DFT results

ZrAl4C4 in P-3m1
functional: DFT-r2SCAN
percentage change in lattice constant a for a volume change of 1%: 0.32
per cent change in c-axis length for a unit-cell volume change of 1 per cent: 0.35

intermetallic TaNi2 in Fmmm
functional: DFT-r2SCAN
volume: 12.9 Å³ per atom
measured: TaNi2 (I4/mmm): volume 13.11 Å³/atom (diffraction)

3R-ZrCl2 in R3m
functional: HSE06+D3
calculated Eg: 1.38 eV

rhombohedral Al4C3(0001) slab, Al-terminated, with C beneath, from the bulk band edges
functional: DFT-r2SCAN
VBM depth below vacuum: 4.14 eV

Pm-3m ZrRu(110) grown on R-3m KErS2(10-14), coincidence cell 2
functional: r2SCAN+rVV10
remark: this method failed a lab check: work of separation
W_sep: 1.27 J/m²

C13H16N4O2 in P-1
functional: r2SCAN + SOC
spin-splitting energy ΔE (VB): 0.00 meV
coefficient α of the SOC-induced valence-band spin splitting: 0.00 eV Å
CB spin splitting: 0.00 meV
conduction-band spin-splitting coefficient α: 0.00 eV Å

Hg3SeS2 in Cmc21
functional: GW (G0W0 from HSE06)
calculated minimum direct band gap: 0.32 eV
quasi-particle pole strength at the valence band top: 0.71
quasi-particle pole strength at the conduction band bottom: 0.74

C22H32CdN12O10 in P-1
functional: r2SCAN+rVV10
first-neighbor distance r(O–H): 0.98 Å
first-neighbor distance r(C–H): 1.08 Å
first-neighbor distance r(C–O): 1.23 Å
N–N nearest-neighbor distance: 1.31 Å
first-neighbor distance r(C–N): 1.33 Å
C–C nearest-neighbor distance: 1.38 Å

ZnLi2GeF6 in R3
functional: DFT-HSE06
calculated minimum direct band gap: 5.48 eV
calculated band-gap energy (incl. SOC): 5.26 eV

PdGeSb in P2_1/c
functional: DFT-r2SCAN
ε2 at 0.5 eV excluding the intraband (Drude) term: 35
ε2 at 0.75 eV excluding the intraband (Drude) term: 35
ε2 at 1 eV excluding the intraband (Drude) term: 35
ε2 at 1.25 eV excluding the intraband (Drude) term: 34
ε2 at 1.5 eV excluding the intraband (Drude) term: 32
ε2 at 2 eV excluding the intraband (Drude) term: 36

intermetallic CrAg2Au8 in P-1
functional: DFT-r2SCAN
calculated band-gap energy (incl. SOC): 0.00 eV

intermetallic Fe3CoNi4 in R3m
functional: DFT-PBEsol
mean density of states in a window of roughly ±0.4 eV centred on EF: 1.344 states/eV per atom
degree of spin polarisation around EF: -22.87 %
largest local magnetic moment (spin contribution): 2.444 μB

LiCuP2O6 in C2/c
functional: r2SCAN shifted to the HSE06 gap
n(0): 1.63
clamped-ion dielectric permittivity ε(∞): 2.66
refractive index at 589 nm: 1.65
Δn(λ → ∞): 0.026
birefringence (λ = 589 nm): 0.028
Vd: 57

Ba2BiSbO6 in R-3, Sn on Bi's site
functional: DD-RSH-CAM
trap level Et − Ev (-/+): 2.51 eV
trap depth Ec − Et (-/+): 1.03 eV

C6H14Cl2Na2O9S2 in C2/c
functional: r2SCAN+rVV10 shifted to the HSE06 gap
n(0): 1.57
clamped-ion dielectric permittivity ε(∞): 2.45
refractive index at 589 nm: 1.58
Δn(λ → ∞): 0.064
birefringence (λ = 589 nm): 0.068
Vd: 67

Ag2CuCoSr4N2 in I4/mmm
functional: DFT-r2SCAN
minimum optical phonon frequency ω_min at the Γ point (imaginary modes negative): 25.02 cm⁻¹

In in P63/mmc
functional: DFT-r2SCAN
bulk modulus B: 42 GPa
measured: In (fct, I4/mmm): bulk modulus 41.1 GPa

intermetallic HfRh3Al2 in P4/mmm
functional: DFT-r2SCAN
ΔHf: -1.06 eV/atom

CuBa2O2Cl in R-3m
functional: DFT-r2SCAN
formation energy relative to the convex hull: 0.0 meV per atom
crystal binding energy relative to isolated atoms: 4.85 eV/atom
density ρ: 4.48 g/cc

P4_2/mnm GeO2(100) contacted by Pm-3m ZrRu(100)
functional: r2SCAN+rVV10 with HSE06 band edges
remark: this method failed a lab check: a barrier's change between two metals on one substrate
electron Schottky barrier: 0.00 eV
hole Schottky barrier: 3.75 eV

cesium calcium cadmium phosphide (Cs2CaCdP2) in P-4m2
functional: r2SCAN+rVV10
mean Bader basin volume V_Bader of Cs: 38.0 Å³
mean Bader basin volume V_Bader of Ca: 14.0 Å³
mean Bader basin volume V_Bader of Cd: 23.0 Å³
mean Bader basin volume V_Bader of P: 36.5 Å³

NiTeO3 in Pnma
functional: r2SCAN+U
elastic tensor component C11: 206 GPa
elastic tensor component C12: 66.4 GPa
elastic tensor component C13: 74.3 GPa
elastic tensor component C22: 171 GPa
elastic tensor component C23: 84.6 GPa
elastic tensor component C33: 203 GPa

nickel zinc arsenide (NiZnAs) in F-43m
functional: AM05
mean density of states in a window of roughly ±0.2 eV centred on EF: 0.419 states/eV per atom
⟨vF⟩: 6.849 10⁵ m/s

Mg2FeRh3 in P4/mmm
functional: DFT-r2SCAN
logarithmic derivative of the magnetic moment with respect to volume: 0.36
B: 148 GPa

Ti2Rh2SbAs in Pm, O on As's site, site 1a at 0.25 0 0.24
functional: r2SCAN with HSE06 band edges
remark: further charges may be stable
trap level Et − Ev (-/0): 0.34 eV
trap depth Ec − Et (-/0): 1.16 eV
trap level Et − Ev (2-/-): 0.80 eV
trap depth Ec − Et (2-/-): 0.69 eV
trap level Et − Ev (3-/2-): 1.10 eV
trap depth Ec − Et (3-/2-): 0.40 eV

Hg2Ge2AsP3 in C2, interstitial Cl
functional: a hydrogen-like model (on r2SCAN's band mass)
remark: a hydrogen-like estimate
depth of the donor charge transition level from the CBM: 0.00 eV
deepest defect energy level (above the VBM or below the CBM, whichever is closer): 0.00 eV

Rb2CuCoBr6 in P-1
functional: DFT-HSE06
calculated minimum direct band gap: 1.76 eV

loellingite FeAs2
functional: DFT-r2SCAN
minimum optical phonon frequency ω_min at the Γ point (imaginary modes negative): 134.7 cm⁻¹

lithium zinc chloride (Li4ZnCl6) in Cc
functional: DFT-r2SCAN
volume: 21.9 Å³ per atom

K4HgP2 in R-3m, at 300 K
functional: r2SCAN+rVV10
a-axis lattice thermal conductivity of a single 100 nm grain: 1.1 W/m-K
lattice thermal conductivity along the b axis within a single 100 nm grain: 1.1 W/m-K
lattice thermal conductivity along the c axis within a single 100 nm grain: 1.0 W/m-K

zirconium titanium vanadium carbide (Zr3TiV2C6) in P3m1
functional: PET-OMAD-S (machine-learned potential)
minimum optical phonon frequency ω_min at the Γ point (imaginary modes negative): 109.4 cm⁻¹

ordered Mg0.5Cd0.5O in R3m, N incorporated on the O sublattice (N_O), Wyckoff position 3a (0, 0, 0.89)
functional: r2SCAN with HSE06 band edges
emission FWHM at 300 K for hole capture in charge state -1: 0.41 eV